Computed values

The point defect Nb$_{\mathrm{Hf}}$ in HfRhCuZn (F-43m, No. 216) (on 1 of 8 sublattice sites) was studied in DFT-PBEsol, where its density of states within about 0.4 eV of the Fermi level equals 0.651 states/eV per atom.

a-Bi$_{2}$O$_{3}$ was studied in r²SCAN+rVV10 (remark: a learned potential made the glass), where its electronic dielectric constant equals 5.19 and its static dielectric constant equals 31.5.

Within r²SCAN shifted to the HSE06 gap, K$_{3}$(B$_{12}$H$_{12}$)Br (R-3m, No. 166) is found to have a refractive index at long wavelengths of 1.77, an electronic permittivity of 3.12, a refractive index at 589 nm of 1.79, a birefringence at long wavelengths of 0.007, a birefringence at 589 nm of 0.008 and a Abbe number of 41.

A dilute B solute in ZrTa3C4 (I4/mmm) was studied in DFT-r2SCAN, where its heat of solution of B on C's site equals -0.29 eV, its heat of solution of B on C's site at saturation equals 0.46 eV and its change of volume by one atom of B on C's site equals 2.0 Å³.

Within DFT-r2SCAN, Co$_{2}$FeGa (P4/mmm, No. 123) is found to have a volume of 11 Å³ per atom. In experiments on Co2FeGa (Fm-3m), the volume is 11.80 Å³/atom (diffraction).

Na$_{2}$Zn$_{2}$O$_{3}$ (P4$_{3}$2$_{1}$2, No. 96) (at a temperature of 300 K) was studied in DFT-r2SCAN, where its frequency below which heat is carried in 100 nm grains (50%) equals 60 cm-1 and its frequency below which heat is carried in 100 nm grains (90%) equals 174 cm-1.

Within PBEsol with spin–orbit coupling, Hf$_{3}$C$_{2}$N (P-3m1, No. 164) is found to have a phonon energy below which half of the resistivity at 77 K lies of 18 meV.

Ba$_{3}$Si$_{6}$O$_{12}$N$_{2}$ (P-3, No. 147) was studied in DFT-HSE06, where its calculated least direct gap equals 6.61 eV.